Calculated properties

With r2SCAN+rVV10 with HSE06 band edges, we obtain for the P4/nmm SnO (001)/Pnnm FeP2 (101) heterojunction a valence band offset E_v(SnO) − E_v(FeP2) of 0.15 eV and a conduction band offset E_c(SnO) − E_c(FeP2) of -1.22 eV.
Calculations on CuAl2-type dimolybdenum boride with DFT (r2SCAN) (remark: metallic, and in good metals electrons carry most of the heat) yield a ratio of bulk to shear moduli (K/G) of 1.94, a longitudinal speed of sound of 7.46 km/s, a transverse elastic wave velocity v_t of 4.12 km/s, an average acoustic velocity of 4.59 km/s, a Debye temperature T_D of 595 K and a κ_L,min of 1.7 W/(m K). Experimentally, it has a Debye temperature of 478 K (calorimetric, low-temperature specific heat).
With DFT (r2SCAN), we obtain for ScPdCu4 (F-43m) an interband ε_2 at 3 eV of 10 and an interband ε_2 at 5 eV of 6.7.
Calculations on Ge replacing Ga (Ge_Ga) in amorphous Ga2O3 (mean over sites) with hybrid DFT (HSE06) (remark: this method failed its lab check; a learned potential made the glass) yield an effective correlation energy U for charge state 0 of -0.81 eV.
With DFT (r2SCAN), we obtain for Sc5Ir6Ga (Immm) a heat of formation of -1.02 eV/atom.
Calculations on GaSiS3 (P-31m) with r2SCAN + SOC yield a number density of carriers of each sign without doping at 900 K of 1.2e+16 cm^-3.
Calculations on Nb5ZnSb2 (I4/mcm) with DFT (r2SCAN) yield a theoretical electronic band gap E_g with SOC included of 0.00 eV.
Calculations on Sc3CSe2 (C2/m) with DFT (r2SCAN) yield a stiffness coefficient c46 of 12.5 GPa.
Calculations on MgZnSSe (Pmm2) (-1% biaxial strain in the (001) plane) with AM05 yield a theoretical E_g of 2.07 eV.
Calculations on BeMg3Te4 (Cm) (-1.5% uniaxial strain along [010]) with DFT (r2SCAN) yield a largest Mg–ligand distance in the first coordination shell of 2.853 Å and an average lateral strain of 0.407 %.
Calculations on BaCu2S2 (I41/amd) with LC-ωPBE yield a cell volume per atom of 24.9 Å3/atom. In the lab, BaCu2S2 (Pnma) shows a volume of 19.67 Å³/atom (diffraction).
Calculations on the (010) facet of CsTbCdTe3 (Cmcm) with band alignment (HSE06, as a correction to r2SCAN+rVV10) yield a HSE06 driving force for photocatalytic H₂ evolution at pH 7 of 3.13 eV, a band-edge overpotential for oxygen evolution χ(O₂) at pH 7 (HSE06) of -2.18 eV and a min(HER margin, OER margin) at pH = 7 (HSE06, most stable surface) of -2.18 eV.
With r2SCAN+rVV10, we obtain for double perovskite Sr2YbNbO6 a cell volume per atom of 13.7 Å3/atom. As measured, it has a volume of 13.83 Å³/atom (295 K, diffraction).
With DFT-PBEsol, we obtain for MnFeZrGe2 (I-4m2) (at 3 GPa) a DOS near E_F (about ±0.2 eV) of 0.646 states/eV per atom, a spin polarization ratio near the Fermi energy of -31.98 % and a maximum site-projected spin moment of 2.215 μB.
With DFT (r2SCAN), we obtain for BaAgZn (P63/mmc) a theoretical E_g of 0.00 eV.
Calculations on RbNaS (P4/nmm) with r2SCAN and r2SCAN+rVV10 yield an ion-clamped dielectric constant of 3.31, an ionic contribution to the dielectric constant of 4.05, a refractive index n of 1.82, a double refraction of 0.008, a sub-gap reflectivity R of 0.085 and an electronic part of the polarisability (α_el) of 8.49 Å³ per formula unit.